TlMn3S6 [P-3m1, No. 164] / r2SCAN+rVV10 / ε′(633 nm) 5.8 / Im(ε) at 633 nm 14
Cu2InAlS4 [I-4, No. 82], at 300 K / r²SCAN / median mean free path of heat carriers 170 nm / v_median of heat-carrying phonons 2.6 km/s / κ-weighted median phonon relaxation time 54 ps
CaF2 [Fm-3m, No. 225], F_i / r2SCAN with HSE06 band edges / number of singly occupied orbitals in the +1 charge state 0.00 / number of singly occupied orbitals in the 0 charge state 1 / number of singly occupied orbitals in the -1 charge state 0.00
Sr2Th4H13 [Pmmm, No. 47] / r²SCAN / heat of formation -0.60 eV atom⁻¹
burpalite (Na2CaZrSi2O7F2) / r²SCAN / calculated bandgap energy 5.54 eV
Mg4Pt2InAl [P-6m2, No. 187] / r²SCAN / interband ε_2 at 0.5 eV 23 / interband ε_2 at 0.75 eV 26 / interband ε_2 at 1 eV 19 / interband ε_2 at 1.25 eV 11 / interband ε_2 at 1.5 eV 10 / interband ε_2 at 2 eV 19
CaRh2In [P4/mmm, No. 123] / r²SCAN / density of states at the Fermi level 0.39 per eV per atom
Zn5Se4S [R3m, No. 160], vanadium substitutional on Zn, site 3a at 0 0 0.2, in the growth that favours it most / r2SCAN with HSE06 band edges / formation energy at the VBM for charge state +3 0.71 eV / formation energy at the VBM for charge state +2 0.24 eV / formation energy at the VBM for charge state +1 0.00 eV / formation energy at the VBM for charge state 0 1.46 eV / formation energy at the VBM for charge state -1 4.46 eV
Zn4Si [P-3m1, No. 164], no spin / r²SCAN / volume per atom 14.4 Å³ per atom
NpAs2 [P4/nmm, No. 129] / LDA / DOS within ~0.2 eV of E_F 2.415 states/eV per atom / DOS spin polarization near E_F 85.28 % / highest spin magnetic moment among all atomic sites 2.738 μ_B [measured: ordered moment = 1.45 μB (single crystal, for Np, ferromagnetic phase below 18 K, moments along c, neutron diffraction)]
Ba2Ag5Ga5 [Amm2] / r²SCAN / mean atoms-in-molecules (AIM) basin volume for Ba 28.2 Å3 / mean atoms-in-molecules (AIM) basin volume for Ag 23.1 Å3 / mean atoms-in-molecules (AIM) basin volume for Ga 18.5 Å3
TiRuGa [I4mm, No. 107], (110) slab / r²SCAN / surface energy σ 1.19 J/m2
La3YV4O16 [C222, No. 21] / r2SCAN with spin–orbit coupling / energy separation of the spin-split valence bands 0.00 meV / magnitude of the conduction-band spin splitting 0.00 meV
Ba8Ca2Mg [C2/m] / r²SCAN / ratio of bulk modulus to shear modulus 1.64 / longitudinal wave speed c_L 2.41 km/s / transverse wave speed c_T 1.40 km/s / mean sound speed 1.55 km/s / Debye temperature (Θ_D) 120 K / κ_min 0.20 W m⁻¹ K⁻¹
RbHfF5 [Cmce], F vacancy, site 16g at 0.14 0.21 0.29 / r2SCAN with HSE06 band edges / spectral width of the emission at T = 300 K (h⁺ capture, initial q = 0) 0.87 eV
InPO4 [I-4] / MACE-MPA-0 (machine-learned potential) / volume per atom 18.6 Å³ per atom [measured: InPO4 (Cmcm): volume = 11.75 Å³/atom (diffraction)]